Simulation summary

With r2SCAN+D4, we obtain for N<sub>4</sub>O<sub>9</sub> in #38 a mass per unit volume of 1.66 g/cm^3 and a formation energy with respect to competing phases of 69 meV/atom. With r2SCAN, we obtain for Cs<sub>7</sub>Fe<sub>4</sub>As<sub>4</sub>Cl<sub>5</sub> in #123 a mass per unit volume of 4.56 g/cm^3, a formation energy with respect to competing phases of 18 meV/atom, an E<sub>coh</sub> per atom of 3.38 eV per atom and a density of states at the Fermi energy of 0.19 per eV per atom. Measurements on Sr2TiO4 (I4/mmm) find a density of 4.7 g/cm³. With r2SCAN+rVV10, we obtain for K2NiF4-type Sr<sub>2</sub>TiO<sub>4</sub> a mass per unit volume of 5.06 g/cm^3, a formation energy with respect to competing phases of -10 meV/atom and an E<sub>coh</sub> per atom of 6.30 eV per atom. With r2SCAN+rVV10, we obtain for LiCd<sub>2</sub>InSe<sub>4</sub> in #121 a mass per unit volume of 5.07 g/cm^3 and an E<sub>coh</sub> per atom of 3.09 eV per atom. With r2SCAN, we obtain for ScPtBe in #194 a mass per unit volume of 8.89 g/cm^3, an E<sub>coh</sub> per atom of 5.39 eV per atom and a density of states at the Fermi energy of 0.64 per eV per atom. With r2SCAN+rVV10, we obtain for CaWP<sub>2</sub> in #194 a mass per unit volume of 6.61 g/cm^3, a formation energy with respect to competing phases of 58 meV/atom, an E<sub>coh</sub> per atom of 5.24 eV per atom and a density of states at the Fermi energy of 0.07 per eV per atom. With PBE, we obtain for Na<sub>7</sub>LiCaAs in #129 (no spin) a mass per unit volume of 1.46 g/cm^3, an E<sub>coh</sub> per atom of 1.69 eV per atom and a density of states at the Fermi energy of 0.37 per eV per atom. With PBEsol, we obtain for Ba2VO3F3 in Cm a mass per unit volume of 5.48 g/cm^3. With r2SCAN+U+rVV10, we obtain for CrSbO<sub>4</sub> in #109 a mass per unit volume of 6.12 g/cm^3 and a formation energy with respect to competing phases of -118 meV/atom. With r2SCAN+rVV10, we obtain for SrCdSb2 in C2/m a mass per unit volume of 6.25 g/cm^3, a formation energy with respect to competing phases of 2 meV/atom, an E<sub>coh</sub> per atom of 2.92 eV per atom and a density of states at the Fermi energy of 0.05 per eV per atom. Calculations on LiMnTe2 in Pnnm with r2SCAN yield a mass per unit volume of 5.44 g/cm^3, an E<sub>coh</sub> per atom of 3.06 eV per atom and a density of states at the Fermi energy of 0.183 per eV per atom. When Rh2La (Fd-3m) is measured, a = 7.647 Å (diffraction). Calculations on C15 Rh<sub>2</sub>La with PBEsol yield a mass per unit volume of 10.52 g/cm^3, an average nearest-neighbor distance of 2.834 Å, a lattice constant a of 7.579 Å and an average distance from the Rh site to its 6 nearest neighbors of 2.680 Å. Calculations on Ta<sub>2</sub>NiOs in #129 with PBE yield a mass per unit volume of 16.53 g/cm^3, a formation energy with respect to competing phases of 37 meV/atom, an E<sub>coh</sub> per atom of 7.66 eV per atom and a density of states at the Fermi energy of 0.57 per eV per atom. With r2SCAN+rVV10, we obtain for Cs<sub>2</sub>PbBr<sub>2</sub>Cl<sub>4</sub> in #139 a mass per unit volume of 4.39 g/cm^3, a formation energy with respect to competing phases of 8 meV/atom and an E<sub>coh</sub> per atom of 2.99 eV per atom. Calculations on ZnSnS<sub>2</sub> in #62 with r2SCAN yield a mass per unit volume of 4.50 g/cm^3, a formation energy with respect to competing phases of 46 meV/atom and an E<sub>coh</sub> per atom of 3.35 eV per atom. Calculations on Ag<sub>3</sub>BaS<sub>2</sub>F in #187 with r2SCAN yield a mass per unit volume of 5.85 g/cm^3, a formation energy with respect to competing phases of 31 meV/atom and an E<sub>coh</sub> per atom of 3.81 eV per atom. With PBE, we obtain for LaSeCl in #62 a mass per unit volume of 5.48 g/cm^3, a formation energy with respect to competing phases of 13 meV/atom and an E<sub>coh</sub> per atom of 4.98 eV per atom. Calculations on Fe<sub>2</sub>Rh<sub>3</sub>O<sub>8</sub> in #12 with r2SCAN+U yield a mass per unit volume of 5.99 g/cm^3 and a formation energy with respect to competing phases of 25 meV/atom. With r2SCAN+rVV10, we obtain for TaO<sub>2</sub>(ClO<sub>2</sub>) in #1 a mass per unit volume of 5.32 g/cm^3 and an E<sub>coh</sub> per atom of 5.15 eV per atom. Calculations on RuIrSi<sub>2</sub> in #123 with r2SCAN yield a mass per unit volume of 11.28 g/cm^3, an average nearest-neighbor distance of 2.551 Å, a lattice constant a of 2.992 Å, a lattice parameter c of 5.743 Å and an average distance from the Ir site to its 8 nearest neighbors of 2.569 Å. Experimentally, Rb2Se (Fm-3m) has a density of 3.22 g/cm³ (cubic, 298 K) and a cohesive energy of 2.78 eV per atom (heats of formation). Calculations on cubic Rb<sub>2</sub>Se with r2SCAN yield a mass per unit volume of 3.18 g/cm^3, a formation energy with respect to competing phases of -180 meV/atom and an E<sub>coh</sub> per atom of 2.60 eV per atom. With r2SCAN+rVV10, we obtain for K<sub>4</sub>TeO<sub>5</sub> in #79 a mass per unit volume of 3.49 g/cm^3, a formation energy with respect to competing phases of -63 meV/atom and an E<sub>coh</sub> per atom of 3.70 eV per atom. With r2SCAN, we obtain for TiRuSi in #189 a mass per unit volume of 6.91 g/cm^3, a formation energy with respect to competing phases of 37 meV/atom, an E<sub>coh</sub> per atom of 6.10 eV per atom and a density of states at the Fermi energy of 0.57 per eV per atom. Calculations on Bi<sub>4</sub>NiCoO<sub>8</sub> in #2 with r2SCAN+U yield a mass per unit volume of 8.79 g/cm^3. With r2SCAN, we obtain for K3Mn(CO3)As in P21 a mass per unit volume of 2.95 g/cm^3, a formation energy with respect to competing phases of 50 meV/atom and an E<sub>coh</sub> per atom of 4.21 eV per atom. With PBE, we obtain for K<sub>2</sub>PtO<sub>2</sub> in #71 a mass per unit volume of 5.90 g/cm^3, a formation energy with respect to competing phases of 3 meV/atom and an E<sub>coh</sub> per atom of 3.74 eV per atom. When BiSb (R-3m) is measured, the density is 8.392 g/cm³ (284.15 K, specific gravity of Bi-Sb alloy). With r2SCAN+D4, we obtain for BiSb in #36 a mass per unit volume of 8.16 g/cm^3, a formation energy with respect to competing phases of 35 meV/atom and a density of states at the Fermi energy of 0.09 per eV per atom. With PBEsol, we obtain for K<sub>4</sub>HI<sub>3</sub> in #221 a mass per unit volume of 2.759 g/cm^3, an average nearest-neighbor distance of 3.434 Å, a lattice constant a of 6.867 Å, an average distance from I to its 6 nearest neighbors of 3.434 Å and an average distance from H to its 6 nearest neighbors of 3.434 Å. When BiI3 (R-3) is measured, the density is 5.78 g/cm³ (hexagonal, 298 K) and the cohesive energy is 1.62 eV per atom (heats of formation). Calculations on rhombohedral BiI<sub>3</sub> with r2SCAN+rVV10 yield a mass per unit volume of 5.70 g/cm^3, a formation energy with respect to competing phases of -146 meV/atom and an E<sub>coh</sub> per atom of 2.24 eV per atom. Calculations on NaErCl<sub>4</sub> in #13 with r2SCAN yield a mass per unit volume of 3.42 g/cm^3 and a formation energy with respect to competing phases of -3 meV/atom. With r2SCAN+rVV10, we obtain for MnTiBr<sub>4</sub> in #164 a mass per unit volume of 4.46 g/cm^3, a formation energy with respect to competing phases of 0 meV/atom and an E<sub>coh</sub> per atom of 3.68 eV per atom. In experiments on CuScO2 (P63/mmc), a = 3.216, c = 11.408 Å (50 K, diffraction). With PBEsol, we obtain for 2H-CuScO<sub>2</sub> in #194 a mass per unit volume of 4.658 g/cm^3, an average nearest-neighbor distance of 1.888 Å, a lattice constant a of 3.199 Å, a lattice parameter c of 11.30 Å and an average distance from the Sc site to its 6 nearest neighbors of 2.105 Å.